DFT results

formula, symmetry, system, lab value, functional, result
Ti2Al2BaO8, "P-3, No. 147", "(10-11) surface, 4.1 Å film", -, HSE06, calculated Eg (direct) 5.549 eV
Hg2CdS2Se, "Cmc2_1, No. 36", -, -, B3LYP, calculated Eg (direct) 1.097 eV
Ca2BaS3, "Immm, No. 71", -, -, HSEsol, calculated Eg (direct) 3.221 eV; hole effective mass mh* harmonically averaged over directions 0.507 m₀; VRH shear modulus G 34.27 GPa; E_Hill 85.41 GPa; isotropic Poisson ratio (VRH) 0.246; polycrystalline longitudinal sound velocity 5.494 km/s
ordered Sn0.125Si0.875, "P-4m2, No. 115", -, -, r²SCAN, calculated Eg (direct) 0.526 eV
Pt3Ti3GeSi2, "Imm2, No. 44", -, -, HSE06, calculated Eg (direct) 1.830 eV; median optical excitation energy 4.054 eV
Mg3BN3, "P4/mmm, No. 123", +1.5% biaxial strain in the (100) plane, -, M11, calculated Eg (direct) 6.463 eV
RbN3, R-3m, on the lattice of KN3, -, HSE06, calculated Eg (direct) 5.783 eV
Al3NPAs, "Imm2, No. 44", at 5 GPa, -, PBEsol, calculated Eg (direct) 0.549 eV
AlGa3PAs3, "Pmm2, No. 25", -, -, DD-r2SCANH, calculated Eg (direct) 1.979 eV
CdTe, -, +1.5% shear strain between [001] and [110], unstrained CdTe (F-43m): band gap = 1.44 eV, MS-B86bl, calculated Eg (direct) 0.819 eV
BiScO4, "Cmmm, No. 65", -, -, HSE06, calculated Eg (direct) 1.749 eV
cubic antiperovskite Mg3NSb, -, -, "Mg3NSb (Pm-3m): smallest direct gap = 1.3 eV (film, 295 K, optical absorption onset)", optB88-vdW, calculated Eg (direct) 1.116 eV
theta-Al2O3, "C2/m, No. 12", "(100) surface, 22.9 Å film", "bulk Al2O3 (α, R-3c): band gap = 8.8 eV (direct)", r2SCAN+rVV10, calculated Eg (direct) 5.442 eV
vacancy-ordered double perovskite Rb2SnCl6, Fm-3m, -, "optical gap = 4.42 eV (powder, diffuse reflectance)", PBEsol, calculated Eg (direct) 2.449 eV
ZnHgCa2Te4, "R3m, No. 160", -, -, evGW0@r2SCAN, calculated Eg (direct) 1.544 eV
ZnCaSe2, "I-42d, No. 122", -, -, PBEsol0, calculated Eg (direct) 3.224 eV
InAuS2, "P4_2/m, No. 84", +1% biaxial strain in the (001) plane, -, r2SCANh, calculated Eg (direct) 4.122 eV
SnSiO4, P-421m, -, -, DD-PBE0, calculated Eg (direct) 4.967 eV
Si3GeSn2, "I-4m2, No. 119", "+3% biaxial strain in the (001) plane, other dimensions held", -, r2SCANh, calculated Eg (direct) 0.558 eV
HgK2Rb2P2, "R-3m, No. 166", -, -, PBEsol, calculated Eg (direct) 0.964 eV
BiLiCs2Cl6, "Fm-3m, No. 225", -, -, HSE06@PBE, calculated Eg (direct) 4.892 eV
AlLu2TaO7, Cmcm, -, -, HSE06, calculated Eg (direct) 3.338 eV
C2H12B2N2, "P2_1/c, No. 14", -, -, PBEsol+D3(BJ), calculated Eg (direct) 6.283 eV
SrAg2S2, P-3m1, -, -, HSE06, calculated Eg (direct) 1.789 eV